DFT results

formula & space group & system & functional & remark & result & measured \\
\hline
rock-salt BaSe & - & - & HSE06@PBE & - & theoretical band gap 2.71 eV & band gap = 3.42 eV (NaCl type, single crystal, 2 K, indirect, X conduction band to Γ valence band) \\
monoclinic Ba2Mg3Si2N6 & C2/m, monoclinic & non-spin-polarized & r²SCAN & - & theoretical direct gap Eg^dir 2.71 eV & - \\
monoclinic ScVAs2Br2 & Pm, monoclinic & - & PBE+D3(BJ) & - & cell volume per atom 22.8 Å³ per atom & - \\
tetragonal KClF2 & P4/mmm, tetragonal & - & HSE & without LO-TO splitting & highest phonon wavenumber at q = 0 (without LO–TO splitting) 507 1/cm & - \\
tetragonal Ag2ZnHfTe4 & P-42m, tetragonal & - & r²SCAN & - & net magnetization 0.00 μB/atom & - \\
monoclinic SCl4 & P2/c, monoclinic & - & r²SCAN+rVV10 & - & cell volume per atom 25.3 Å³ per atom & - \\
orthorhombic Cu2WS2Se2 & Fmm2, orthorhombic & free-standing 2D crystal, 1-layer-thick film & rev-vdW-DF2 & doubtful & surface ionization potential (IP) 5.67 eV & - \\
wurtzite AlN & - & - & HSE06@PBE & - & theoretical band gap 5.54 eV & band gap = 6.2 eV (adamantine, 300 K) \\
CuGaSeS & I212121 & - & HSE & - & net magnetization 0.00 μB/atom & - \\
Ba2NI & R3m & - & r²SCAN & - & clamped-ion permittivity ε∞ computed with the r2SCAN functional 5.56 & - \\
triclinic CaMgSiO4 & P-1, triclinic & - & r²SCAN & - & cell volume per atom 12.5 Å³ per atom & CaMgSiO4 (Pnma): volume = 12.24 Å³/atom (diffraction) \\
hexagonal LuNiIn & P-62m, hexagonal & - & r²SCAN & - & density 10.16 g cm⁻³; E_coh 4.32 eV atom⁻¹; density of states at the Fermi level 0.74 per eV per atom & - \\
orthorhombic Rb3Au7 & Cmmm, orthorhombic & - & r²SCAN & - & energy width ΔE of the transparent range above the lowest plasmon resonance 0.00 eV; hyperbolic bandwidth 0.13 eV; chroma C* 10; CIELAB L* 67; a* 0.00; CIE b* -10 & - \\
rock-salt TiC & Fm-3m & +0.8% biaxial strain in the (110) plane & r²SCAN & - & lowest q = 0 optical phonon frequency ν_opt (minus sign if imaginary) 488.5 1/cm & - \\
monoclinic Sr2SiO4 & C2/m, monoclinic & - & GGA-PBE & - & net magnetization 0.00 μB/atom & - \\
trigonal Hg4Se3Te & P3m1, trigonal & - & Stillinger-Weber (force field) & - & cell volume per atom 29.5 Å³ per atom & - \\